Computed values

Crystal, Space group, System, Method, Volume [Å³ per atom], observed
CsMnAu4, P-6m2, -, r2SCAN, 24, -
Tl3CrCl5, P4/mbm, -, r2SCAN+U+rVV10, 28, -
Li3CoF6, C2/m, -, r2SCAN+U, 10, -
Ca3Si2B12, Cmmm, -, r2SCAN, 12, -
NaLu3ZnO6, R-3c, -, r2SCANh, 11, -
zinc-blende gallium antimonide, F-43m, -1% isotropic strain within the (001) plane, PBE+SOC, 30, -
ordered W0.5Mo0.5, Cmmm, -, PBE, 16, -
BaGa3Sn, I4mm, -, r2SCAN, 25, -
ZrPtGe, F-43m, -2% uniaxial strain along [110], PBEsol, 19, "unstrained ZrPtGe (Pnma): volume 16.91 Å³/atom (295 K, diffraction)"
B3 zinc oxide, -, under 8 GPa, PET-MAD-S 1.6+D3(BJ) (machine-learned potential), 11, "ZnO (P63mc) at ambient pressure: volume 11.90 Å³/atom (293 K, diffraction)"
L21 HfCu2Al, -, -, PBEsol, 14, -
TiP-type zirconium monoarsenide, P63/mmc, -, LDA, 20, volume 20.16 Å³/atom (diffraction)
NaScF4, P4/nbm, -, r2SCAN, 12, "NaScF4 (P31): volume 12.50 Å³/atom (293 K, diffraction)"
La4LuIrPb2, I4/mcm, -, r2SCAN, 31, -
BaNiP, P63/mmc, -, PBE, 22, -
PrBi2O4Br, P4/mmm, -, r2SCAN+rVV10, 18, volume 17.89 Å³/atom (diffraction)
BeTe (beryllium telluride), F-43m, -, PBE+D4, 22, -
KHgAs, P63/mmc, -, LDA, 28, volume 29.24 Å³/atom (diffraction)
CrI2 (chromium(II) iodide), Pnnm, -, r2SCAN+U+rVV10, 34, CrI2 (Cmc21): volume 33.43 Å³/atom (diffraction)
Rb2CdO2, Ibam, -, r2SCAN, 21, -
BeSc(SH)3S, P1, -, r2SCAN+rVV10, 16, -
TlP2N3F2, Fdd2, -, r2SCAN, 14, -
Al3S2, R32, -, PBEsol, 24, -
Nb2Te2ICl5, P2, -, r2SCAN+D4, 30, -